LaMg2Ru [Pnma] by r²SCAN -> 5d orbital population per La atom (occupied states) 2.6, centroid of the occupied La 5d PDOS (E_F = 0) -2.18 eV, 4f orbital population per La atom (occupied states) 0.3, centroid of the occupied La 4f PDOS (E_F = 0) -1.72 eV, 4d orbital population per Ru atom (occupied states) 7.7, centroid of the occupied Ru 4d PDOS (E_F = 0) -2.03 eV
Hf3SiO8 [P-43m] by r²SCAN -> work of adhesion W_ad on Ag(001) (r2SCAN) 0.35 J/m^2, W_ad/W_coh with Ag(001) (r2SCAN) 0.17
cubic diamond (C), B_C-V_C pair by HSE06 (remark: B_C–v_C(-3) may not be converged; shallow levels aren't counted) -> most negative thermodynamically stable charge state -3 e
La2Pt2Ag [Cmmm] by MACE-MPA-0 (machine-learned potential) -> Voigt–Reuss–Hill shear modulus 21.42 GPa, Young's modulus (Voigt–Reuss–Hill average) 58.14 GPa, Poisson's ratio ν_H in the Hill approximation 0.357, speed of sound (longitudinal, polycrystalline) 3.083 km s⁻¹, isotropic aggregate V_S 1.453 km s⁻¹, θ_D^el 165.6 K
PbCdIn2I6 [R3] by r2SCAN+rVV10 -> V_zz at the Pb nucleus 2.17 ×10²¹ V/m², Pb quadrupolar asymmetry parameter η_Q 0.00, V_zz at the Cd nucleus 0.65 ×10²¹ V/m², Cd quadrupolar asymmetry parameter η_Q 0.00
RbSmO2 [R-3m] by r²SCAN -> bulk modulus B_0 82 GPa
Ba3SnO4 [Pmn2_1] by r²SCAN (remark: has imaginary modes) -> largest imaginary phonon frequency -136 1/cm, max. phonon frequency 565 1/cm, highest long-wavelength LO phonon frequency ω_LO 558 1/cm
AuHf4S8 [F-43m] by r²SCAN -> abs. cross section per particle volume (small sphere in water, 400–700 nm) 8.0 μm²/μm³, abs. cross section per particle volume (small sphere in water, 700–1350 nm) 2.1 μm²/μm³
BaLa2Ge2S8 [Cc] by r2SCAN+rVV10 -> second-order elastic constant C11 55.7 GPa, second-order elastic constant C12 29.9 GPa, second-order elastic constant C13 28.0 GPa, second-order elastic constant C22 63.7 GPa, second-order elastic constant C23 33.0 GPa, second-order elastic constant C33 83.8 GPa
ScRh4In3(110) slab [Im-3m] by r²SCAN -> surface energy per unit area 1.41 J/m^2
YRhSi2 [R-3m] by r²SCAN -> formation energy from the elements -0.95 eV/atom
CuInxB1−xSe2 (x = 0.25) [I-42d], random alloy by r²SCAN -> formation energy from the elements -0.23 eV/atom
SrS3 [Aea2] by r²SCAN -> ρ 3.03 g cm⁻³, decomposition energy (negative if stable) 32 meV/atom, cohesive energy (E_coh) 3.86 eV/atom
CdInSbTe [R3m], at T = 600 K by r2SCAN+rVV10 -> κ_L 2.2 W m⁻¹ K⁻¹, isotopically pure κ_ph 2.2 W m⁻¹ K⁻¹, lattice thermal conductivity at a grain size of 100 nm 1.4 W m⁻¹ K⁻¹, lattice thermal diffusivity α_L 1.9 mm²/s, C_V 1.19 MJ/(m³ K), heat-capacity-weighted anharmonic linewidth (% of frequency) 4.6
NiSi2 [Fm-3m], +3.6% biaxial strain in the (111) plane, other dimensions held by PBEsol -> min. optical phonon freq. at Γ (imag. as negative) 255.3 1/cm, phonon contribution to the basal-plane electrical resistivity at 300 K 11.74 uOhm cm, c-axis resistivity due to electron-phonon scattering at 300 K 12.73 uOhm cm, total EPC strength λ 0.319, electronic MFP λ_e (T = 300 K) 11.09 nm [observed: unstrained NiSi2 (Fm-3m): resistivity = 50 μΩ cm (approximate), resistivity = 50 μΩ cm (295 K)]
NaLaCo4P4 [P4/mmm] by r²SCAN -> V_zz at the Na nucleus -0.44 ×10²¹ V/m², Na quadrupolar asymmetry parameter η_Q 0.00, size of the Na NMR quadrupolar coupling C_Q 1.10 MHz, frequency of the uppermost Na NQR line 0.548 MHz, V_zz at the La nucleus -4.29 ×10²¹ V/m², La quadrupolar asymmetry parameter η_Q 0.00
Sc2IrSi3 [Cm] by r²SCAN -> 3d-projected local density of states at the Fermi level per eV per scandium atom 0.81, 5d-projected local density of states at the Fermi level per eV per iridium atom 0.37, 3p-projected local density of states at the Fermi level per eV per silicon atom 0.26
Mn6O5F7 [P1] by r2SCAN+U -> calculated band gap of the insulating spin channel 4.43 eV
W2Ga2Al2Si(001) slab [C2/m] by r²SCAN -> surface energy per unit area 1.68 J/m^2
Cs3Bi2ScS6 [C2/m] by r2SCAN shifted to the HSE06 gap with spin–orbit coupling -> calculated absorption threshold measured from the band-gap energy 0.31 eV, direct optical absorption onset E_onset at 10 μm⁻¹ 2.42 eV, coefficient of direct absorption for 589 nm light 0.21 per μm, η_max of an ideal 0.5 μm thick solar cell (direct transitions only) 15.9 %
SrAg2GeF8(001) slab [P2/m], half a plane of Ag termination above F by r²SCAN -> mean in-plane tensile surface stress -0.6 N/m
MnNi12Zn3 [P4/mmm] by r²SCAN -> second-order elastic constant C11 247 GPa, second-order elastic constant C12 160 GPa, second-order elastic constant C13 162 GPa, second-order elastic constant C33 241 GPa, second-order elastic constant C44 125 GPa, second-order elastic constant C66 126 GPa
MgSn3As2Br2 [P-3m1] by r2SCAN+rVV10 -> ρ 5.08 g cm⁻³, decomposition energy (negative if stable) 98 meV/atom, cohesive energy (E_coh) 3.26 eV/atom, D(E_F) 0.22 per eV per atom
PtGeS [Pca2_1], at T = 300 K by r²SCAN -> phonon frequency below which 50% of the heat is carried for a grain size of 100 nm 81 1/cm, phonon frequency below which 90% of the heat is carried for a grain size of 100 nm 131 1/cm
ordered Mg0.125Zn0.875O [P3m1], Zn_i by r2SCAN with HSE06 band edges (remark: further charges may be stable) -> (+/2+) thermodynamic transition level above the valence band edge 2.64 eV, (+/2+) thermodynamic transition level below the conduction band edge 0.18 eV, (0/+) thermodynamic transition level above the valence band edge 2.77 eV, (0/+) thermodynamic transition level below the conduction band edge 0.04 eV
La2TiN3H [Immm] by r²SCAN -> density of states effective mass for electrons 1.1 m0, CB effective density of states at 300 K 3e+19 cm^-3, energy distance from the lowest conduction band to the next 1.23 eV, effective mass (holes) 0.65 m0, valence band DOS mass 1.0 m0, effective valence band density of states (300 K) 2.6e+19 cm^-3
LiTl3Br4 [Pmn21] by r2SCAN+rVV10 -> volume 35.4 A^3/atom
Y4CS2 [Cmmm] by r²SCAN -> G 54.8 GPa, tensile modulus 135 GPa, Poisson ratio (ν) 0.23, ρ 4.51 g cm⁻³, bulk modulus B 82.0 GPa, universal elastic anisotropy index 0.35
Fe2RhPt [I4/mmm] by r²SCAN -> NN Fe–Pt separation 2.63 Å, NN Fe–Rh separation 2.63 Å
Ba2SrWO6 [R-3], K_Ba, at the chemical potential limit most favorable to the defect by r2SCAN with HSE06 band edges -> energy of formation for net charge +1 with the electron chemical potential at the VBM 0.15 eV, energy of formation for net charge 0 with the electron chemical potential at the VBM 0.99 eV, energy of formation for net charge -1 with the electron chemical potential at the VBM 2.15 eV
BaPtAg [P-6m2] by r²SCAN -> average Bader volume of Ba 26.5 Å^3, average Bader volume of Pt 30.8 Å^3, average Bader volume of Ag 24.6 Å^3
LaCoRhSn2 [P4/nmm] by r²SCAN -> 5d-projected local density of states at the Fermi level per eV per lanthanum atom 0.57, 4f-projected local density of states at the Fermi level per eV per lanthanum atom 0.068, 3d-projected local density of states at the Fermi level per eV per cobalt atom 0.77, 4d-projected local density of states at the Fermi level per eV per rhodium atom 0.41, 5s-projected local density of states at the Fermi level per eV per tin atom 0.023, 5p-projected local density of states at the Fermi level per eV per tin atom 0.27